DFT results

- nickel orthosilicate spinel: r2SCAN meta-GGA average volume per atom 9.3 A^3/atom; vs measured: volume 9.30 Å³/atom (293 K, diffraction)
- Si5Ge6C in P3m1, trigonal: GFN1-xTB (tight binding) average volume per atom 21.5 A^3/atom
- ordered Mg0.25Zn0.75Se0.75Te0.25 in P3m1, trigonal: Hartree-Fock computed band gap 7.66 eV
- thortveitite-type cadmium pyrovanadate, n-type conduction: HSE06 + SOC absolute Seebeck coefficient S(T = 900 K) at doping level N = 1e+18 cm⁻³ -775 uV/K, absolute Seebeck coefficient S(T = 900 K) at doping level N = 1e+19 cm⁻³ -577 uV/K, absolute Seebeck coefficient S(T = 900 K) at doping level N = 1e+20 cm⁻³ -379 uV/K, absolute Seebeck coefficient S(T = 900 K) at doping level N = 1e+21 cm⁻³ -189 uV/K
- Sb2Te5 in C2/m, sheet, 3 layers: HISS+SOC E_vac − E_VBM 5.16 eV
- Zn4SSeTe2 in Cm, +1.5% uniaxial strain along [010]: N12 strain energy 1.052 meV per atom, uniaxial stress (+ tensile, − compressive) 1.051 GPa
- Ag2POF5 in Imm2, orthorhombic: HSE06 hybrid DFT average volume per atom 16.7 A^3/atom
- wurtzite beryllium selenide in P6_3mc, hexagonal, Be_i: DD-RSH-CAM (remark: further charges may be stable) (2-/3-) thermodynamic transition level above the valence band edge 4.57 eV, (2-/3-) thermodynamic transition level below the conduction band edge 0.00 eV
- K2TiSe3 in C2/c, monoclinic: r2SCAN+rVV10 shifted to the HSE06 gap zero-frequency electronic refractive index 2.41, ion-clamped dielectric constant 5.82, refractive index at a wavelength of 589 nm 2.43, optical birefringence (λ → ∞) 0.423, refractive-index anisotropy at 589 nm 0.192, direct absorption onset at α = 1 μm⁻¹ 1.81 eV
- Sn2Te2Se in Cmc21: SG4 formation energy from the elements -0.28 eV atom⁻¹
- ordered ScMg1.5Zn0.5Au in P-4m2, tetragonal: r2SCAN meta-GGA (remark: metallic, and in good metals electrons carry most of the heat) Pugh ratio (K/G) 2.09, compressional wave velocity 4.35 km/s, transverse sound velocity 2.35 km/s, vm 2.62 km/s, Debye temperature 295 K, κph,min 0.72 W/m·K
- Mn6O5F7 in Amm2, orthorhombic: r2SCAN+U ħω_p 1.50 eV, vF,rms 2.81 ×10⁵ m/s, figure of merit ρ0λ 69.6 ×10⁻¹⁶ Ω m², minimum plasma frequency 0.12 eV, highest plasma frequency ωp in any direction 2.03 eV, ρλ product along the best axis 34.1 ×10⁻¹⁶ Ω m²
- amorphous Sb21Ge8Si6Se65: r2SCAN+D3 (remark: a learned potential made the glass) per-atom formation energy -0.227 eV atom⁻¹
- YAgSSe in Cmm2, orthorhombic, ε = +2.25% along [010], all other strain components zero: DFT (PBEsol) lowest zone-centre optic mode frequency (negative when imaginary) 39.43 1/cm
- Mg3Ir3Zn2B in P-62m, hexagonal: r2SCAN meta-GGA elastic shear modulus 85.6 GPa, modulus of elasticity in tension 218 GPa, Poisson ratio (ν) 0.27, mass per unit volume 10.7 g cm⁻³, bulk modulus 158 GPa, universal anisotropy index A^U 0.10
- CaAl2Si2-type BaMg2As2: HSE06 + SOC Seebeck coefficient Sa of the undoped material at 900 K -405 uV/K, intrinsic Scc(900 K) 449 uV/K